Calculated properties

Task: estimate the DFT (r2SCAN) result for CaPtIn [Pnma].
Answer: orbital-resolved DOS at E_F for Ca 3d (eV⁻¹ per Ca atom) 0.26, orbital-resolved DOS at E_F for Pt 5d (eV⁻¹ per Pt atom) 0.21, orbital-resolved DOS at E_F for In 5s (eV⁻¹ per In atom) 0.063 and orbital-resolved DOS at E_F for In 5p (eV⁻¹ per In atom) 0.55

Task: estimate the DFT (r2SCAN) result for skutterudite BaRu4Sb12.
Answer: average linear TEC at T = 1000 K 9.9 ppm/K and average linear TEC at T = 1300 K 10.0 ppm/K

Q: What does DFT (r2SCAN) give for Sc2Mg2Ag3 [R-3m]?
A: The intraband plasma frequency is 3.39 eV, the rms electron group velocity at E_F is 4.31 ×10⁵ m/s, the interconnect figure of merit ρλ is 19.5 ×10⁻¹⁶ Ω m², the lowest plasma frequency ω_p is 3.10 eV, the ω_p,max is 3.91 eV and the ρλ product along the best axis is 15.0 ×10⁻¹⁶ Ω m².

Q: What does SevenNet-0 (machine-learned potential) give for TiRe [Pm-3m]?
A: The cell volume per atom is 15.2 A^3/atom.
In the lab, it shows a volume of 15.16 Å³/atom (diffraction).

Task: estimate the r2SCAN+rVV10 result for Ti6Ge5(010) [Ibam]/Y2BiO2(001) [I4/mmm].
Answer: separation work 2.45 J/m², smallest cross-interface atomic separation 3.06 Å and contact potential difference Φ(film) − Φ(substrate) 0.737 eV

Task: estimate the SevenNet-l3i5 (machine-learned potential) result for YScHf [I4mm].
Answer: lowest zone-center optical phonon frequency (negative if imaginary) 75.19 cm^-1

Q: What does r2SCAN+rVV10 give for a palladium dopant on a nickel site in ScRhNiZn [F-43m] (1-in-8 replacement)?
A: The density of states N(E) averaged over approximately E_F ± 0.4 eV is 0.439 states/eV per atom.

Task: estimate the r2SCAN+U result for TlSr2PuBr8 [P2/m].
Answer: saturation magnetization 0.13 T